Simulation summary

| Crystal | Symmetry | Theory | Result | experiment |
|---|---|---|---|---|
| orthorhombic Al2Sr3Ge2 | Immm, orthorhombic | linear response in PBEsol | electron-phonon coupling λ 0.24 | - |
| K2In2Fe2O7 | P-31m | PBE+U | volume 14.4 Å³/atom | - |
| monoclinic platinum ditelluride (PtTe2) | P21/c, monoclinic | r²SCAN+D4 | volume 24.9 Å³/atom | PtTe2 (P-3m1): volume 24.43 Å³/atom (diffraction) |
| cubic Ir2Ce | Fd-3m, cubic | r2SCAN | density 15.98 g/cm³; energy above competing phases -96 meV/atom; cohesive energy 6.90 eV/atom | - |